DFT results

Crystal  Space group  Theory  Result  experiment
Nb4MoSb4  I4/m  r²SCAN  Mo quadrupolar coupling magnitude 2.70 MHz; position of the highest-frequency peak in the molybdenum NQR spectrum 0.809 MHz; main component V_zz of the EFG tensor at Sb -16.6 ×10²¹ V/m²; Sb-site field-gradient asymmetry parameter 0.57; Sb quadrupolar coupling magnitude 218 MHz; position of the highest-frequency peak in the antimony NQR spectrum 61.8 MHz  -
InScF₆  R3̄, No. 148  r²SCAN  In quadrupolar coupling magnitude 12.0 MHz; position of the highest-frequency peak in the indium NQR spectrum 2.01 MHz; main component V_zz of the EFG tensor at F 9.28 ×10²¹ V/m²; F-site field-gradient asymmetry parameter 0.12  -
HfZrPd2  Amm2  r²SCAN  Zr quadrupolar coupling magnitude 9.66 MHz; position of the highest-frequency peak in the zirconium NQR spectrum 2.78 MHz  -
V₂Ti₂C₃  C2/m, No. 12  r²SCAN  V quadrupolar coupling magnitude 7.27 MHz; position of the highest-frequency peak in the vanadium NQR spectrum 1.52 MHz  -
K₂ZrO₆H₆  R3̄, No. 148  r²SCAN  Zr quadrupolar coupling magnitude 8.76 MHz; position of the highest-frequency peak in the zirconium NQR spectrum 2.63 MHz; main component V_zz of the EFG tensor at O 10.5 ×10²¹ V/m²; O-site field-gradient asymmetry parameter 0.15; O quadrupolar coupling magnitude 6.49 MHz; position of the highest-frequency peak in the oxygen NQR spectrum 1.94 MHz  -
Rh2CdGa  P4/mmm  r²SCAN  Ga quadrupolar coupling magnitude 4.99 MHz; position of the highest-frequency peak in the gallium NQR spectrum 2.50 MHz  -
La2ScAlO6  P21/c  r²SCAN  Sc quadrupolar coupling magnitude 3.23 MHz; position of the highest-frequency peak in the scandium NQR spectrum 0.682 MHz; main component V_zz of the EFG tensor at Al -0.23 ×10²¹ V/m²; Al-site field-gradient asymmetry parameter 0.57; Al quadrupolar coupling magnitude 0.816 MHz; position of the highest-frequency peak in the aluminum NQR spectrum 0.232 MHz  -
Nb₃Ti₃Si₂  R32, No. 155  r²SCAN  Nb quadrupolar coupling magnitude 115 MHz; position of the highest-frequency peak in the niobium NQR spectrum 19.2 MHz; main component V_zz of the EFG tensor at Si 0.14 ×10²¹ V/m²; Si-site field-gradient asymmetry parameter 0.00  -
Sr2Au4Ga3Al  P-4m2  r²SCAN  Al quadrupolar coupling magnitude 3.71 MHz; position of the highest-frequency peak in the aluminum NQR spectrum 1.11 MHz  -
Ir₅MoMg₂B₂  P4/mbm, No. 127  r²SCAN  Mo quadrupolar coupling magnitude 4.95 MHz; position of the highest-frequency peak in the molybdenum NQR spectrum 1.49 MHz; main component V_zz of the EFG tensor at B 0.22 ×10²¹ V/m²; position of the highest-frequency peak in the boron NQR spectrum 0.111 MHz  -
Cs3RbMn2Cl9  P-3m1  r2SCAN+U+rVV10  Mn quadrupolar coupling magnitude 6.68 MHz; position of the highest-frequency peak in the manganese NQR spectrum 2.00 MHz  -
scheelite CrCaO₄  -  r²SCAN  Cr quadrupolar coupling magnitude 10.5 MHz; position of the highest-frequency peak in the chromium NQR spectrum 5.23 MHz; main component V_zz of the EFG tensor at O 4.09 ×10²¹ V/m²; O-site field-gradient asymmetry parameter 0.34; O quadrupolar coupling magnitude 2.53 MHz; position of the highest-frequency peak in the oxygen NQR spectrum 0.743 MHz  CrCaO4 (I41/amd): quadrupole coupling 4.55 MHz (for Cr, for ⁵³Cr, at 295 K, by nuclear magnetic resonance)
IrLaBaO₆  P312, No. 149  r²SCAN  La quadrupolar coupling magnitude 64.5 MHz; position of the highest-frequency peak in the lanthanum NQR spectrum 13.8 MHz; main component V_zz of the EFG tensor at O 6.08 ×10²¹ V/m²; O-site field-gradient asymmetry parameter 0.26; O quadrupolar coupling magnitude 3.77 MHz; position of the highest-frequency peak in the oxygen NQR spectrum 1.11 MHz  -
Re₂MgBa₂N₆  R3̄m, No. 166  r²SCAN  Mg quadrupolar coupling magnitude 1.36 MHz; position of the highest-frequency peak in the magnesium NQR spectrum 0.407 MHz; main component V_zz of the EFG tensor at Re 38.5 ×10²¹ V/m²; Re-site field-gradient asymmetry parameter 0.00; Re quadrupolar coupling magnitude 1806 MHz; position of the highest-frequency peak in the rhenium NQR spectrum 542 MHz  -
Zr₂ZnSrN₄  Cmcm, No. 63  r²SCAN  Zn quadrupolar coupling magnitude 8.58 MHz; position of the highest-frequency peak in the zinc NQR spectrum 2.38 MHz; main component V_zz of the EFG tensor at Zr 3.35 ×10²¹ V/m²; Zr-site field-gradient asymmetry parameter 0.56; Zr quadrupolar coupling magnitude 14.2 MHz; position of the highest-frequency peak in the zirconium NQR spectrum 4.05 MHz  -
CaBi₂O₇B₂  Pnma, No. 62  r2SCAN+rVV10  Bi quadrupolar coupling magnitude 505 MHz; position of the highest-frequency peak in the bismuth NQR spectrum 82.8 MHz; main component V_zz of the EFG tensor at B 3.10 ×10²¹ V/m²; B-site field-gradient asymmetry parameter 0.24; B quadrupolar coupling magnitude 3.04 MHz; position of the highest-frequency peak in the boron NQR spectrum 1.53 MHz  -
Ho2Ni2In  P4/mbm  r²SCAN  In quadrupolar coupling magnitude 177 MHz; position of the highest-frequency peak in the indium NQR spectrum 29.6 MHz  -
C₁₀H₁₃NO₂S  P1̄, No. 2  r2SCAN+rVV10  S quadrupolar coupling magnitude 5.22 MHz; position of the highest-frequency peak in the sulfur NQR spectrum 2.67 MHz  -
Pd₇Sc₄Ge₆  Im3̄m, No. 229  r²SCAN  Ge quadrupolar coupling magnitude 19.7 MHz; position of the highest-frequency peak in the germanium NQR spectrum 3.29 MHz  -
CuNiLa  P6̄m2, No. 187  r²SCAN  Ni quadrupolar coupling magnitude 14.6 MHz; position of the highest-frequency peak in the nickel NQR spectrum 7.30 MHz; main component V_zz of the EFG tensor at Cu 5.52 ×10²¹ V/m²; Cu-site field-gradient asymmetry parameter 0.00; Cu quadrupolar coupling magnitude 29.4 MHz; position of the highest-frequency peak in the copper NQR spectrum 14.7 MHz  -
Tl₆GdLa  P4/mmm, No. 123  r²SCAN  Gd quadrupolar coupling magnitude 53.4 MHz; position of the highest-frequency peak in the gadolinium NQR spectrum 26.7 MHz  -
Ga₂TeSeS  Cc, No. 9  r2SCAN+rVV10  S quadrupolar coupling magnitude 18.6 MHz; position of the highest-frequency peak in the sulfur NQR spectrum 9.35 MHz  -
Sr2Pd2ZnGa  Ibam  r²SCAN  Pd quadrupolar coupling magnitude 24.9 MHz; position of the highest-frequency peak in the palladium NQR spectrum 6.67 MHz; main component V_zz of the EFG tensor at Zn -0.45 ×10²¹ V/m²; Zn-site field-gradient asymmetry parameter 0.08; Zn quadrupolar coupling magnitude 1.33 MHz; position of the highest-frequency peak in the zinc NQR spectrum 0.398 MHz  -
GaPtPd  Pnma, No. 62  r²SCAN  Ga quadrupolar coupling magnitude 24.0 MHz; position of the highest-frequency peak in the gallium NQR spectrum 12.3 MHz  -